{"formula": "diamond cubic Sn", "case": "at p = 0.5 GPa", "xc": "MS-B86bl", "volume [Å^3/atom]": 35, "measured": "Sn (Fd-3m) at ambient pressure: volume 34.19 Å³/atom (diffraction)"}
{"formula": "CdNiOS", "sg": "P4/nmm, tetragonal", "xc": "DFT-r2SCAN", "volume [Å^3/atom]": 15}
{"formula": "Mo2NCl7", "sg": "P-1, triclinic", "xc": "r2SCAN+U+rVV10", "volume [Å^3/atom]": 26, "measured": "volume 25.16 Å³/atom (diffraction)"}
{"formula": "Mg-Al compound Mg5Al2", "sg": "Ibam, orthorhombic", "xc": "DFT-r2SCAN", "volume [Å^3/atom]": 21}
{"formula": "Zr-Ti-Al compound Zr12TiAl3", "sg": "P4/mmm, tetragonal", "xc": "DFT-r2SCAN", "volume [Å^3/atom]": 21}
{"formula": "L12 VPd3", "case": "+1.6% (111) biaxial strain", "xc": "DFT-PBEsol", "remark": "not the ground state", "volume [Å^3/atom]": 14, "measured": "unstrained VPd3 (I4/mmm): volume 14.34 Å³/atom (diffraction)"}
{"formula": "Hg2Zn3SSe4", "sg": "R3m, rhombohedral", "xc": "DFT-r2SCAN", "volume [Å^3/atom]": 25}
{"formula": "CoPdNi4", "sg": "P4mm", "xc": "DFT-HSE06", "remark": "doubtful: the cell isn't fully relaxed", "volume [Å^3/atom]": 12}
{"formula": "MoSSe", "sg": "Cm, monoclinic", "case": "+0.75% (100) biaxial strain", "xc": "r2SCAN+D3(BJ)", "volume [Å^3/atom]": 19}
{"formula": "Cu8Ag", "sg": "I4/mmm", "xc": "optPBE-vdW", "volume [Å^3/atom]": 13}
{"formula": "silver chromium hafnium sulfide AgCrHfS4", "sg": "Imma, orthorhombic", "xc": "DFT-r2SCAN", "volume [Å^3/atom]": 20}
{"formula": "alpha-ZrSi", "sg": "Pnma, orthorhombic", "xc": "r2SCAN+SOC", "volume [Å^3/atom]": 18, "measured": "volume 17.41 Å³/atom (diffraction)"}
{"formula": "Ti-Ru-In compound TiRu4In", "sg": "F-43m, cubic", "xc": "DFT-HSE06", "volume [Å^3/atom]": 15}
{"formula": "barium strontium niobium oxide BaSr4Nb5O15", "sg": "P4/mmm, tetragonal", "xc": "DFT-r2SCAN", "volume [Å^3/atom]": 13}
{"formula": "copper antimonide CuSb", "sg": "P63/mmc, hexagonal", "xc": "rev-vdW-DF2", "volume [Å^3/atom]": 20}
{"formula": "Mg2Hg2SeTe3", "sg": "Cm", "xc": "PET-OMat-S (machine-learned potential)", "volume [Å^3/atom]": 34}
{"formula": "Ba-Sr-Ca-Ag compound Ba2SrCaAg", "sg": "P4/mmm, tetragonal", "xc": "DFT-r2SCAN", "volume [Å^3/atom]": 52}
{"formula": "rhodium arsenide RhAs3", "sg": "Im-3, cubic", "xc": "r2SCAN+rVV10", "volume [Å^3/atom]": 19, "measured": "volume 18.86 Å³/atom (diffraction)"}
{"formula": "Mn-Fe compound MnFe3", "sg": "Imm2, orthorhombic", "xc": "DFT-r2SCAN", "volume [Å^3/atom]": 13}
{"formula": "Ti2Co3Al", "sg": "R-3m", "xc": "WC", "volume [Å^3/atom]": 13}
{"formula": "niobium tungsten nickel germanide NbW3Ni4Ge4", "sg": "Pm, monoclinic", "case": "+0.75% (001) biaxial strain", "xc": "DFT-r2SCAN", "volume [Å^3/atom]": 14}
{"formula": "GeSi7", "sg": "P-4m2, tetragonal", "case": "ε_[001] = -1.5%, uniaxial", "xc": "DFT-r2SCAN", "volume [Å^3/atom]": 20}
{"formula": "barium scandium silver oxide Ba2ScAgO4", "sg": "P4/mmm, tetragonal", "xc": "DFT-r2SCAN", "volume [Å^3/atom]": 18}
{"formula": "Zn2SiO4", "sg": "Cmc21, orthorhombic", "xc": "DFT-HSE06", "volume [Å^3/atom]": 9, "measured": "Zn2SiO4 (R-3): volume 12.52 Å³/atom (diffraction)"}